cesium platinide (Fm3̄m) | DFT-LDA | average volume per atom: 39 Å3/atom
BTeF (Amm2) | PET-MAD-S 1.6+D3(BJ) (machine-learned potential) | average volume per atom: 24 Å3/atom
Mn11GaGe11O33(BO3) (P1) | r2SCANh | average volume per atom: 12 Å3/atom
Pb₄Cd₂S₃Se₃ (C2/m) | MACE-MPA-0 (machine-learned potential) | average volume per atom: 27 Å3/atom
CaMg(AsO₄)F (C2/c) | r2SCAN meta-GGA | average volume per atom: 12 Å3/atom [experimental value: volume 12.11 Å³/atom (diffraction)]
LiAuSe (Cmcm) | HSE06 hybrid DFT | average volume per atom: 25 Å3/atom
SrMnP (P4/nmm), at 1.5 gigapascals | DFT-LDA | average volume per atom: 20 Å3/atom
yttrium tritelluride (Cmcm) | vdW-DF2 | average volume per atom: 34 Å3/atom